r²SCAN+U gives monoclinic Sr₂Ni(BO₃)₂ [C2/m] a C44 of 22.7 GPa, a C55 of 38.7 GPa, a C66 of 81.7 GPa, a C15 of 14.4 GPa, a C25 of -4.0 GPa and a C35 of 1.9 GPa.
In experiments on Li2In2SiSe6 (Cc), the volume is 25.07 Å³/atom (296 K, diffraction). BLYP predicts that monoclinic Li₂In₂SiSe₆ [Cc] has a volume of 28.6 Å³ per atom.
DFT (r2SCAN) gives tetragonal intermetallic Hf₃VIr₁₂ [P4/mmm] a density of states at the Fermi level with spin-orbit coupling of 0.59 per eV per atom and a cohesive energy with SOC of 6.98 eV/atom.
r²SCAN+rVV10 gives monoclinic Sr₃Ge₂P₄ [P2₁/c] (at T = 600 K) a κ_lat of 2.3 W/m·K, a κ_lat without phonon-isotope scattering of 2.3 W/m·K, a κ_lat (grain size 100 nm) of 1.7 W/m·K, a lattice thermal diffusivity αL of 1.4 mm²/s, a constant-volume volumetric heat capacity ρc_v of 1.61 MJ/(m³ K) and a heat-capacity-weighted anharmonic phonon linewidth as a percentage of frequency of 2.7.
DFT (r2SCAN) predicts that Ta2WCu [P4/mmm] has an electronic density of states near the Fermi level (within about 0.2 eV) of 0.841 states/eV per atom and a mean Fermi speed of 3.155 10⁵ m/s.
hybrid DFT (HSE06) gives Ag5InF8 [C2/m] a high-frequency dielectric constant ε∞ of 2.74, a refr. index of 1.65, a birefringence Δn of 0.016, a reflectance R (hν < Eg) of 0.061 and an electronic polarizability αe of 19.2 Å³ per formula unit.
PBEsol+DMFT gives cubic intermetallic TaMnCo₂ [Fm-3m] a maximum long-time d-shell magnetic moment in the paramagnetic phase of 3.532 μ_B and a largest instantaneous d-shell moment m_inst of 3.695 μ_B.
DFT (r2SCAN) predicts that orthorhombic Ca₃Pd₃Ge (calcium palladium germanide) [Cmcm] has a ρ × λ (worst axis) of 36.9 ×10⁻¹⁶ Ω m².
r²SCAN+rVV10 predicts that monoclinic FeGeS₂ [P2₁/m] has a volume of 19.8 Å³ per atom.
DFT (r2SCAN) gives a Sb_Si center (site 2 of 4) in rhombohedral Mo₃Si₄C₇ [R3m] (8.33% Sb doping) an electronic density of states near the Fermi level (within about 0.4 eV) of 0.339 states/eV per atom.
r²SCAN+rVV10 predicts that a random alloy of CuAlTe1.5S0.5 [I-42d] has a mixing energy per atom (ΔE_mix) of 41.0 meV/atom, a ΔH_mix/[x(1 − x)] of 0.438 eV per shared site, a ρ_calc of 5.02 g/cm3 and a relative excess volume V^E/V_Vegard of 0.1 %.
r²SCAN+U and HSE06 gives tetragonal BiCrSnO₆ (bismuth chromium tin oxide) [P4₂nm] a C11 of 235 GPa, a C12 of 166 GPa, a C13 of 137 GPa, a C33 of 412 GPa, a C44 of 95.0 GPa and a C66 of 194 GPa.
r²SCAN+U gives a Vac_Zn⁰ center in tetragonal ZnV₂O₄ (zinc vanadium oxide) [I4₁/a] (under zinc-rich conditions) a change in net magnetic moment of 0.0 μ_B.
r²SCAN+rVV10 gives a Cl_N center in tetragonal LaNiN (lanthanum nickel nitride) [P4₂/mmc] (1 out of 8) a substitution energy of 1.37 eV.
HSE06 + SOC predicts that cubic intermetallic TiFeRhAl [F-43m] has an intrinsic thermopower at 900 K with a scattering rate proportional to the density of states of 671 uV/K.
DFT (PBEsol) gives orthorhombic Ca₃TaN₃ (calcium tantalum nitride) [Cmcm] (remark: doubtful) a total (electronic + ionic) dielectric constant of 20.5.